BInPSb (R3m) / PBEsol (remark: without LO-TO splitting) / highest phonon wavenumber at q = 0 (without LO–TO splitting) 681 cm^-1
LiN3Si2 (Cmc2_1) / r2SCAN / magnetization M 0.00 μB per atom
GaN: GaN with 1 C, 1 Mg and 1 H added, and 2 Ga removed, in charge state +1, structure 476e0f / PBEsol / energy relative to the starting structure -2.02 eV
chalcopyrite N2NaP / PBEsol / computed Eg 4.61 eV
CuFePt2 (Cmmm) / r2SCAN / maximum local moment m_max 3.41 μB / volume magnetization μ0M 0.00 T / magnitude of the spin polarization at the Fermi level 0.0 % / E(lowest non-FM order) − E(FM) -95.6 meV per magnetic atom
Mn3Se4Tl2 (Cm) / r²SCAN+rVV10 / mass per unit volume 6.52 g/cc / formation energy with respect to competing phases 9 meV per atom / energy of cohesion 3.64 eV per atom
GeSSb2Te3, 2D slab, two layers, turned 180°, Te over Te / rev-vdW-DF2 / a-axis lattice constant 4.152 Å / avg. NN distance rNN 2.909 Å / thickness d from the bottommost to the topmost atom 25.17 Å / distance between the centres of the two layers 14.53 Å
AlOs2Ti (Fm-3m) / r2SCAN / magnetization M 0.00 μB per atom
AgBiSCl2 (Cmcm) / HSE06 / computed Eg^dir 1.97 eV
AlGa2N3 (Fmm2), 2D slab, 1 layer / r²SCAN+rVV10 / avg. NN distance rNN 1.804 Å / thickness d from the bottommost to the topmost atom 0.000 Å / a-axis lattice constant 5.463 Å
Rb (Im-3m), +1.6% biaxial strain in the (111) plane / PBE / computed Eg 0.00 eV [experiment: unstrained Rb (Im-3m): band gap = 0 eV (a metal, no gap)]
ordered KCl0.5I0.5 (R-3m) / GW (G0W0 from PBEsol) / computed direct band gap 6.239 eV
CuAu-ordered GaP0.5As0.5 / PBEsol / polycrystalline transverse sound velocity 3.171 km s⁻¹ / ΘD (elastic) 377.4 K
Ho3Sc (Pm-3m), no spin / r2SCAN / V/N 29.5 Å³ per atom
BrCl2CsSr (P4/mbm) / r²SCAN+rVV10 / mass per unit volume 3.37 g/cc / energy of cohesion 3.91 eV per atom
ordered GeI0.5Cl3.5 (Cm) / the Bethe-Salpeter equation (on r²SCAN's bands) / BSE binding energy of the lowest singlet exciton 2.022 eV / splitting between the lowest singlet and the lowest bright exciton 1134 meV / total oscillator strength f_tot of the first bright exciton 0.12 per nm³ / f_osc (first bright exciton, optimal polarization) 0.4 per nm³ / singlet–triplet energy gap ΔEST 473.8 meV